Simulation summary

rock-salt AgCl in Fm-3m (+1.6% uniaxial strain parallel to [111]) was studied in PET-OMAD-S (machine-learned potential), where its volume equals 20.2 Å³ per atom. When unstrained AgCl (Fm-3m) is measured, the volume is 21.33 Å³/atom (diffraction).
Br(Se) in AsRuSe in P21 (2a (0.35, 0.88, 0.88)) was studied in DD-RSH-CAM (remark: further charges may be stable), where its transition level above valence band (+1/0) equals 1.06 eV and its transition level below conduction band (+1/0) equals 0.46 eV.
Within r2SCAN, LiPtGa2 in Fm-3m is found to have a permittivity at 633 nm (ε1) of -6.1 and a permittivity at 633 nm (ε2) of 10.
Within r2SCAN, monoclinic BLaO3 is found to have a static dielectric constant of 14.0. Experiment gives BLaO3 (Pnma) a static permittivity of 12.5 (ceramic, microwave frequency).